[measured] TiO2 (Pbca): Enthalpy of brookite (Pbca) above rutile, H(brookite) minus H(rutile) per mole of TiO2, by scanning calorimetry, uncertainty 0.42; positive means heat is released when brookite changes to rutile: value = 0.84 kJ/mol
[measured] LaTaO4 (Cmc21, powder): Migration enthalpy (activation enthalpy of mobility, a positive barrier, not a formation energy) of the interstitial proton H+ in LaTaO4 with 1% Ca on La; uncertainty 5 kJ/mol: value = 50 kJ/mol
[measured] BaTiO3 (P4mm): Interaction parameter of the enthalpy of mixing of BaTiO3 with SrTiO3 across the (Ba,Sr)TiO3 solid solution (positive means endothermic mixing; uncertainty 3.8 kJ/mol): value = 8.5 kJ/mol
[measured] Te2Mo (P21/m): Enthalpy of the change from monoclinic P21/m (beta, 1T') MoTe2 to trigonal prismatic 2H (alpha) MoTe2, H(2H) minus H(P21/m), per mole of MoTe2; negative means 2H is lower: value = -6 kJ/mol
[measured] CaTiO3 (Pnma, 1530 K): Enthalpy absorbed on heating through the structural transition of CaTiO3 at 1530 K, where the orthorhombic perovskite gives way to the higher-symmetry high-temperature form (tetragonal and cubic steps not resolved), per mole of CaTiO3 (positive: the high-temperature phase lies higher; +/-0.07): value = 2.3 kJ/mol
[measured] CeO2 (Fm-3m, powder): Partial molar enthalpy of oxygen incorporation (per mole of O atoms from O2 gas, filling vacancies and oxidising Pr3+ to Pr4+; negative is exothermic) in CeO2 with 20% of Ce replaced by Pr, at oxygen deficiency δ = 0.08: value = -93 kJ/mol
[measured] ZrSiO4 (I41/amd): Arrhenius activation energy (positive barrier, ±14 kJ/mol) for diffusion of trace Li in zircon, 650-920 °C at ambient pressure, fitted to in-diffused and ion-implanted (about 700 atomic ppm at peak) crystals together. The site Li occupies was not determined: value = 273 kJ/mol
[measured] SnO2 (P42/mnm, powder): Enthalpy of segregation of Zn (added as ZnO) from the SnO2 lattice to grain boundaries, per mole of dopant, from the measured interface excess in ZnO-doped nanopowders (negative: Zn is more stable at the boundary than in the bulk): value = -47.2 kJ/mol
[measured] Ti (P63/mmc): Activation enthalpy of vacancy-mediated self-diffusion in hcp α-Ti perpendicular to the c axis, i.e. the sum of the Ti vacancy's formation and migration enthalpies; uncertainty 2 kJ/mol: value = 303 kJ/mol
[measured] Si3N4 (P31c, powder, 298.15 K): Enthalpy of the transition from alpha-Si3N4 (P31c) to beta-Si3N4 (P63/m) at 298.15 K, H(beta) minus H(alpha), per mole of Si3N4; positive means beta lies higher. The uncertainty is ±4 kJ/mol, so it is zero within error: value = 1 kJ/mol
[measured] ZrSiO4 (I41/amd): Arrhenius activation energy (positive barrier, ±11 kJ/mol) for diffusion of trace Li in zircon normal to the c axis, 703-1151 °C at 1 atm; diffusion along c is similar. The site Li occupies was not determined: value = 275 kJ/mol
[measured] SiO2 (P41212, powder, 298 K): Enthalpy of alpha-cristobalite (P41212) minus that of alpha-quartz (P3221) at room temperature, per mole of SiO2; positive means that quartz is lower, so changing cristobalite to quartz releases this heat: value = 2.64 kJ/mol
[measured] CeO2 (Fm-3m, powder): Mean partial molar enthalpy of oxygen incorporation (per mole of O atoms from O2 gas; negative is exothermic) in CeO2 with 20% of Ce replaced by Pr, at oxygen deficiency δ = 0.103 to 0.168, where all Pr is 3+ and it is Ce3+ that is oxidised: value = -340 kJ/mol
[measured] SiO2 (C2/c, coesite, 298 K): SiO2(quartz) -> SiO2(coesite) at 298 K, per mole SiO2: value = 2.93 kJ/mol
[measured] MgO (Fm-3m): Regular-solution interaction parameter W for Fe-Mg mixing in rock-salt Mg(1-x)Fe(x)O, with excess free energy W x(1-x), from Fe-Mg partitioning with ringwoodite at 15-23 GPa and 1200-1600 degC analysed with an existing activity model (uncertainty 1.8 kJ/mol); positive means mixing costs energy: value = 12.1 kJ/mol
[measured] CsCl (Fm-3m): Experimental energy change of CsCl on going from the rocksalt to the CsCl-type structure, E(CsCl type) minus E(rocksalt) (negative: CsCl type is more stable); uncertainty 0.08 kJ/mol: value = -2.96 kJ/mol